1. TaReRu2 (Fm-3m): r2SCAN meta-GGA volumetric mass density 15.50 g/cm³, energy of cohesion 6.89 eV/atom, density of states at the Fermi level 1.26 per eV per atom
2. lanthanum cobalt oxide (P-1): r²SCAN+U volumetric mass density 7.12 g/cm³ [expt.: LaCoO3 (perovskite, R-3c): density = 7.3 g/cm³ (from unit-cell volume)]
3. B1 cadmium(II) oxide: GGA-PBE DOS within ~0.2 eV of E_F 0.038 states/eV per atom
4. Li2CoCl4 (Cmmm): GGA-PBE total magnetic moment per atom 0.00 Bohr magnetons per atom
5. Ag3Cu3Sn2 (P-6m2): GGA-PBEsol volume 16.1 Å3/atom
6. cadmium(II) chloride (R-3m), two-dimensional crystal, 3 layers: r²SCAN+D3(BJ) cleavage energy E_cl 0.20 J/m^2
7. KBaVS4 (P21/m): GGA-PBE volumetric mass density 2.84 g/cm³, formation energy with respect to competing phases -28 meV per atom, energy of cohesion 4.32 eV/atom
8. Bi2Sc2Hf3S12 (P1): r²SCAN+rVV10 volume 23.7 Å3/atom
9. C14 NbCo2: r2SCAN meta-GGA volume 13.1 Å3/atom [expt.: NbCo2 (Fd-3m): volume = 12.95 Å³/atom (diffraction)]
10. SiO2 in the laumontite (LAU) framework at 3 bar and 216 K, Kr alone: PBE-D4 barrier for diffusion through the framework 7.10 RT, log₁₀ of Henry's constant K_H in mmol/(g·bar) 3.30
11. YNb4TcRu4 (P4/mmm): r2SCAN meta-GGA volumetric mass density 9.55 g/cm³, formation energy with respect to competing phases 13 meV per atom, energy of cohesion 6.46 eV/atom, density of states at the Fermi level 0.55 per eV per atom
12. BaGa2SiTe6 (C2), no spin: r²SCAN+rVV10 computed VBM–CBM gap 0.54 eV
13. Zr2Ni (I4/mcm): GGA-PBEsol volumetric mass density 7.546 g/cm³, average nearest-neighbour interatomic distance 2.675 angstrom, lattice parameter a 6.424 angstrom, cell parameter along the c axis 5.144 angstrom, mean bond length between the Ni site and its 10 nearest neighbours 2.696 angstrom [expt.: density = 7.234 g/cm³ (single crystal, 293 K), a = 6.49, c = 5.27 Å (CuAl2 type)]
14. ZrIn (P4/mmm): r2SCAN meta-GGA volumetric mass density 7.80 g/cm³, formation energy with respect to competing phases -34 meV per atom, energy of cohesion 4.48 eV/atom, density of states at the Fermi level 0.58 per eV per atom
15. Li4SeS (R-3m), 1 + 1 superlattice: PET-OMat-S (machine-learned potential) formation energy per atom -1.31 eV/atom
16. β-PdBi2: GGA-PBE volume 25.5 Å3/atom [expt.: volume = 24.46 Å³/atom (diffraction)]
17. CaY2Te3 (Immm): GGA-PBEsol formation energy per atom -1.46 eV/atom
18. Na2LaI5 (C2/m): r2SCAN meta-GGA volume 43.5 Å3/atom
19. AgAlAsCl7 (P63mc): HSE06 hybrid DFT computed E_g (direct) 3.99 eV
20. CdAlCl4 (P-3): r²SCAN+rVV10 volumetric mass density 2.92 g/cm³, formation energy with respect to competing phases 12 meV per atom, energy of cohesion 3.30 eV/atom
21. K3Rh5Te10 (Cm), metal: K: r2SCAN meta-GGA lower limit of the electrochemical stability window vs. K 1.59 V, gravimetric potassium storage capacity in the initial reduction step 28 mAh/g, oxidation potential vs. K metal 1.59 V, theoretical K capacity of the first oxidation plateau 42 mAh/g
22. MnS (Fm-3m): GGA-PBEsol (remark: without LO-TO splitting) top zone-centre optical mode 256 1/cm [expt.: MnS (rock salt, Fm-3m): highest zone-centre phonon = 185 cm⁻¹ (infrared reflectance)]
23. Li3TlO2 (R-3m): r²SCANh computed E_g (direct) 2.69 eV, volumetric mass density 6.09 g/cm³, formation energy with respect to competing phases 17 meV per atom
24. rock-salt magnesium sulphide: GGA-PBE computed minimum direct band gap 3.620 eV